Simulation summary

1. SrRh2As2 [I4/mmm], (100) surface, 4.0 Å film: DFT-LDA (remark: doubtful: it includes the strain energy of another functional's geometry) γ_surf 1.19 J/m²
2. 65.9MgO·22Al2O3·12.2SiO2 glass: a learned potential mass density (ρ) 2.865 g/cc, number density 85.279 atoms/nm³, coordination number averaged over all cations 4.540
3. Fe2AlB2 [Cmmm]: r2SCAN meta-GGA mean density of states in a window of roughly ±0.4 eV centred on EF 0.217 states/eV per atom, DOS spin polarization near EF 10.93 %, largest atomic spin magnetic moment 1.570 Bohr magnetons [measured: ordered moment 1.19 μB (powder, for Fe, 2 K, saturation magnetization per Fe atom)]
4. amorphous Ge22Se53Te25: r2SCAN with HSE06's shift (remark: a learned potential made the glass; this method failed a lab check: Tauc gap, between like materials) theoretical optical gap E_opt from Tauc extrapolation 1.200 eV
5. Sr2SeBr2 [#164], As-on-Sr substitution (AsSr): the study of a defect in HSE06 (in r2SCAN+rVV10's lattice) donor level below the CBM (HSE06) 1.91 eV, HSE06 defect acceptor level above the VBM 2.74 eV, HSE06-calculated depth ΔE of the deepest defect level from the closer of Ec and Ev 1.91 eV
6. AcAg2NaCl6 [#146]: r2SCAN+rVV10 valence-band hole effective mass within the ab plane 1.9 m_0, mh* (∥ c) 1.2 m_0
7. PaLaSr2As4 [#10]: r2SCAN+rVV10 energy above hull (E_hull) 17 meV per atom, cohesive energy 4.92 eV per atom, calculated density 6.08 g/cc, energy of formation including the spin-orbit interaction -1.523 eV per atom
8. Co6Ca2P5 (103) surface [#139], terminated by a half-occupied layer of P over P and Co: r2SCAN meta-GGA outward displacement of the outermost P atoms relative to the slab centre -0.29 Å
9. SiSSe [#12], As-on-S substitution (AsS), 25% As substitution: r2SCAN+D3(BJ) net spin magnetization integrated over the cell 1 Bohr magnetons, largest atomic spin magnetic moment 0.376 Bohr magnetons
10. TiNiZnO4 [#74]: r2SCAN+U magnetic moment 0.00 μ_B/atom
11. Au5Sb [P4/mmm]: r2SCAN meta-GGA D(EF) 0.25 per eV per atom
12. 2H-GaCuO2 [#194]: PBEsol+D3(BJ) (remark: doubtful) hole eff. mass (directional harmonic avg.) 3.394 m_0
13. IrRh5Al8 [P2/m], +1.5% biaxial strain in the (001) plane: PET-OMat-S (machine-learned potential) cell volume per atom 15.2 Å3/atom
14. orthorhombic ZnSiN2(010)/perovskite YScO3(110) heterojunction: r2SCAN+rVV10 with HSE06 band edges ΔEv (film relative to the substrate) 1.34 eV, ΔEc (film relative to the substrate) -0.0876 eV
15. EuCoOS [P63mc], at 300 K: r2SCAN meta-GGA phonon thermal conductivity in the a direction inside one 100 nm grain 6.3 W/(m·K), κL along b in a single 100 nm grain 6.3 W/(m·K), grain-interior phonon thermal conductivity parallel to c at 100 nm grain size 2.2 W/(m·K)
16. NiMoTaB2 (121) surface [#44], without spin polarization: r2SCAN meta-GGA γ_surf 3.36 J/m²